Simulation summary

According to HSE, the (100) surface plane of Ta8Nb5 intermetallic (space group P-1) (10.5 Å thick film) has a work function of 4.1 eV. According to r²SCAN, the (100) surface plane of V3Ir2Pt intermetallic (space group P4/mmm) (outermost layer Ir2Pt, subsurface 3 V) has a work function of 4.5 eV. At the HSE level, the (001) surface plane of lanthanum rhodium silicide LaRhSi2 (space group Cmcm) (6.3 Å thick film) shows a work function of 3.8 eV. At the HSE level, the (11-20) surface plane of MoTaSi2C4 (space group P3m1) (7.8 Å thick film) shows a work function of 4.5 eV. According to r2SCAN+rVV10, the (001) surface plane of barium indium oxide Ba4InO (space group I4_1/a) (9.0 Å thick film) has a work function of 2.1 eV. At the r²SCAN level, the (110) surface plane of Th2Pd2In intermetallic (space group P4/mbm) (outermost layer half a plane of In, subsurface Th) shows a work function of 3.8 eV. According to r²SCAN, the (112) surface plane of VPd6Al intermetallic (space group P4/mmm) has a work function of 4.7 eV. According to r²SCAN, the (11-20) surface of Ti2CoRu2IrAl2 (space group R3m) (no spin) has a work function of 4.6 eV. According to r²SCAN, the (102) surface of BaYCu2O5 (space group P4/mmm) has a work function of 5.1 eV. At the r2SCAN+D3(BJ) level, a two-dimensional crystal of Ag2BrCl3 (space group Pm) (2-layer) (remark: doubtful) shows a work function of 7.0 eV. According to r²SCAN, the (150) surface plane of PrMgGa3 intermetallic (space group Cmcm) has a work function of 3.8 eV. According to GGA-PBEsol, the (10-10) surface plane of VRu3 intermetallic (space group P6_3/mmc) (4.7 Å thick film) has a work function of 4.9 eV. According to r²SCAN, the (10-11) surface plane of titanium niobium sulfide TiNb3S6 (space group P6_322) (outermost layer S, subsurface Nb, S, Nb, S, S, Nb, S and Ti) has a work function of 4.2 eV. At the r²SCAN level, the (011) surface plane of CaLaIr2Ga intermetallic (space group Imm2) (outermost layer half a plane of Ga, subsurface Ir and La) shows a work function of 3.5 eV. According to r²SCAN, the (101) surface of Sr2RhO4 (space group I4/mmm) (ending in half a plane of Sr over O) has a work function of 2.5 eV. At the HSE level, a slab cut parallel to the (100) plane of strontium palladium phosphide SrPd2P4 (~10 Å thick, indexed on the ordered crystal's axes, outermost P replaced by As) shows a work function of 4.2 eV. According to r²SCAN, the (11-20) surface of SmMo6S8 (space group R-3) has a work function of 5.2 eV. According to GGA-PBEsol, the (110) surface plane of Mg3Zn2Sn intermetallic (space group P4/mmm) (11.7 Å thick film) has a work function of 4.0 eV. At the r2SCAN+rVV10 level, the (11-20) surface plane of SnSb2Te4 (space group R3m) shows a work function of 4.7 eV. In experiments on SnSb2Te4 (R-3m), the work function is 5 eV ((0001) face, 90 K, two-photon photoemission). According to optB88-vdW, the (100) surface of WPt3 (space group Pmmn) (6.8 Å film) has a work function of 5.5 eV. At the r²SCAN level, the (001) surface plane of Sc5RuGa4 intermetallic (space group P4/mmm) (outermost layer Sc, subsurface Ru) shows a work function of 3.0 eV. According to r²SCAN, the (110) surface of LaPd2GeSb (space group P4/nmm) (4.5 Å film) has a work function of 4.2 eV. At the r2SCAN+rVV10 level, the (40-1) surface of Zr3Te4 (space group C2/m) (ending in Te over Zr, Te and Zr) shows a work function of 4.4 eV. According to r2SCAN+D4, the (001) surface plane of LaSbTe (space group P4/nmm) has a work function of 5.4 eV. According to r²SCAN, the (012) surface plane of Ir2Ga2Sn intermetallic (space group Pcca) has a work function of 4.5 eV. At the GGA-PBEsol level, the (01-18) surface plane of BaPt2Au intermetallic (space group R-3m) shows a work function of 2.9 eV. According to r²SCAN, the (10-10) surface plane of TaTiGeC (space group P6_3mc) (outermost layer Ge (out of TiTaGe), subsurface TiTa (out of TiTaGe) and 2 C) has a work function of 3.9 eV. At the r²SCAN level, the (11-20) surface of Ir6Sn5B2 (space group P-62m) (ending in half a plane of Sn over 2 Sn) shows a work function of 4.7 eV. At the HISS+SOC level, the (110) surface plane of iridium platinum silicide IrPtSi (space group F-43m) (9.9 Å thick film) shows a work function of 5.2 eV. At the vdW-DF3-opt2 level, the (001) surface plane of BaRh4Sn6 intermetallic (space group I-42m) (14.4 Å thick film) shows a work function of 4.3 eV. According to r²SCAN, the (0001) surface plane of Ti3Rh2In3 intermetallic (space group P-62m) (outermost layer 3 Ti, subsurface Rh2In3) has a work function of 3.0 eV. According to r²SCAN, the (110) surface plane of Mo2Cu3Ga8 intermetallic (space group I-43d) (outermost layer Ga, subsurface CuGa2) has a work function of 4.4 eV.